Computed values

[r2SCAN0] PdPb2 (space group I4/mcm): volume = 23 Å³ per atom [expt.: volume 22.95 Å³/atom (diffraction)]
[PET-MAD-S 1.6 (machine-learned potential)] InAlAsSb (space group P3m1), In(As)^× (next to 1 Al and 3 In), 32-atom cell, from the pure elements: formation energy = 2.6 eV
[r2SCAN+U] MnHf(BO3)2 (space group R-3): shear modulus = 70 GPa, Young's modulus = 182 GPa
[DFT-r2SCAN] CuAu5 (space group C2/m): theoretical band gap = 0.0 eV
[DFT-r2SCAN] Y2RhGa8 (space group P4/mmm): states at the Fermi level per eV per atom of its element (Y 4d) = 0.39, states at the Fermi level per eV per atom of its element (Rh 4d) = 0.33, states at the Fermi level per eV per atom of its element (Ga 4s) = 0.080, states at the Fermi level per eV per atom of its element (Ga 4p) = 0.23
[DFT-r2SCAN] Co2RhPd (space group P4/mmm): permittivity at 633 nm (ε1) = -12, permittivity at 633 nm (ε2) = 26
[phonons at Γ and the response to a field (r2SCAN)] CsSn2GeSb3 (space group Pnma), temperature: 900, bands: hse06, carriers: electrons, doping: 19: static permittivity, as AMSET was given it = 16.1, polar phonon's effective energy = 9 meV
[BLYP] K2EuSiSe5 (space group P21/c): spin moment of Eu = 6.83 μB